{"formula": "tetragonal barium peroxide", "case": "-4.5% biaxial strain in the (110) plane, other dimensions held", "xc": "G0W0+BSE", "E_b (lowest direct exciton) [eV]": 0.558, "real part of the complex refractive index at 589 nm with excitonic effects": 1.901, "expt.": "unstrained BaO2 (I4/mmm): refractive index = 1.85 (at 589 nm, greatest principal value)"}
{"formula": "delafossite CuInO2", "sg": "R-3m", "case": "+0.75% uniaxial strain along [11-20]", "xc": "HISS", "atomic volume [Å³/atom]": 13.5, "expt.": "unstrained CuInO2 (R-3m): volume = 13.60 Å³/atom (diffraction)"}
{"formula": "Li4MnSi2O7", "sg": "Cc", "xc": "HSE06", "atomic volume [Å³/atom]": 10.3}
{"formula": "monoclinic Ba2BiSbO6", "case": "Co_Sb center", "xc": "r2SCAN with HSE06 band edges", "remark": "further charges may be stable", "(0/−1) defect level above the top of the valence band [eV]": 0.79, "(0/−1) defect level below the bottom of the conduction band [eV]": 2.02, "(−1/−2) defect level above the top of the valence band [eV]": 1.27, "(−1/−2) defect level below the bottom of the conduction band [eV]": 1.54, "(−2/−3) defect level above the top of the valence band [eV]": 1.67, "(−2/−3) defect level below the bottom of the conduction band [eV]": 1.14}
{"formula": "YZnGa3", "sg": "I4mm", "xc": "HSE06", "atomic volume [Å³/atom]": 18.8}
{"formula": "Tl2CaHgF6", "sg": "P-1", "xc": "r2SCAN", "electron effective mass along [01−1] [m0]": 0.49, "electron effective mass along [111] [m0]": 1.0, "electron effective mass m* along a direction tilted 18° from the reciprocal axis a* [m0]": 1.1}
{"formula": "IrCo2Al3", "sg": "Cmmm", "xc": "optB86b-vdW", "formation enthalpy [eV/atom]": -0.72}
{"formula": "UCoGe", "sg": "P6_3/mmc", "xc": "r2SCAN", "shear modulus [GPa]": 51.5, "elastic modulus (E) [GPa]": 133, "Poisson ratio": 0.29, "mass per unit volume [g cm⁻³]": 11.4, "bulk modulus [GPa]": 106, "universal elastic anisotropy index": 0.34}
{"formula": "MgBe2S3", "sg": "Cc", "case": "n-type carriers", "xc": "HSE06 with spin–orbit coupling", "thermoelectric power at 600 K and a carrier density of 1e+18 cm⁻³ [uV/K]": -476, "thermoelectric power at 600 K and a carrier density of 1e+19 cm⁻³ [uV/K]": -282, "thermoelectric power at 600 K and a carrier density of 1e+20 cm⁻³ [uV/K]": -130}
{"formula": "hexagonal LaH3O3", "sg": "P63/m", "case": "neutral H vacancy, 28-atom cell, from the pure elements", "xc": "PBEsol+D3(BJ)", "remark": "doubtful: it includes the strain energy of another functional's geometry", "energy of formation [eV]": 3.07}
{"formula": "rock-salt lutetium nitride", "xc": "vdW-DF-cx", "formation enthalpy [eV/atom]": -2.00, "expt.": "formation enthalpy = -339 kJ/mol, or -1.76 eV/atom (rock salt)"}
{"formula": "R32 Ni3S2(01-12) on R-3m RbLaO2(10-14)", "xc": "r2SCAN+rVV10", "minimum interfacial distance [angstrom]": 1.85, "interface dipole [eV]": 3.09}
{"formula": "double perovskite La2ZnPtO6", "case": "Al_Zn center", "xc": "DD-RSH-CAM", "(+1/0) defect level above the top of the valence band [eV]": 2.90, "(+1/0) defect level below the bottom of the conduction band [eV]": 1.36, "(0/−1) defect level above the top of the valence band [eV]": 3.20, "(0/−1) defect level below the bottom of the conduction band [eV]": 1.06}
{"formula": "(C8H12N2)(C2H2O4)", "sg": "P-1", "xc": "r2SCAN+rVV10", "E_hull [meV/atom]": 154, "atomisation energy per atom [eV/atom]": 4.73, "mass per unit volume [g cm⁻³]": 1.50}
{"formula": "ScZr5Ru6", "sg": "Cmmm", "xc": "r2SCAN", "optical dielectric constant (real part, 633 nm)": 3.4, "imaginary permittivity ε″ at 633 nm": 24}
{"formula": "La2NiIr2", "sg": "Immm", "xc": "r2SCAN", "shortest Ni–Ir distance [angstrom]": 2.54, "shortest La–Ir distance [angstrom]": 2.97}